Simulation summary

Cr5AgS8 in P21/m by DFT-r2SCAN -> calculated bandgap 0.71 eV
MnCa5O6 in C2/m by DFT-HSE06 -> calculated bandgap 4.45 eV
Si2Ge2N4SO in Cm, 2:2 superlattice by DFT-HSE06 -> calculated bandgap 4.96 eV
(TaxSb1−x)2O5 (x = 0.25) in C2/c, substitutionally disordered alloy by DFT-HSE06 -> calculated bandgap 3.02 eV
PtCs3O2 in Pnnm by DFT-HSE06 -> calculated bandgap 1.54 eV
La3AlO6 in Cmc21 by DFT-HSE06 -> calculated bandgap 5.82 eV
C6H14MgN8O14 in P-1 by DFT-HSE06 -> calculated bandgap 3.38 eV
Ti2S3 in R-3c by DFT-r2SCAN -> calculated bandgap 0.00 eV
Nb2InYO8 in P2 by DFT-HSE06 -> calculated bandgap 4.81 eV
ScSr2O3F in P4/nmm by optPBE-vdW -> calculated bandgap 3.77 eV [experiment: ScSr2O3F (K2MgF4-type layered perovskite, I4/mmm): band gap = 5.38 eV (powder, diffuse reflectance spectroscopy)]
Cu3Mn4ThO12 in Im-3 by DFT-HSE06 -> calculated bandgap 0.00 eV
InPbCsCl6 in P312, ε_biax = -0.75% in the (0001) plane by WC -> calculated bandgap 3.39 eV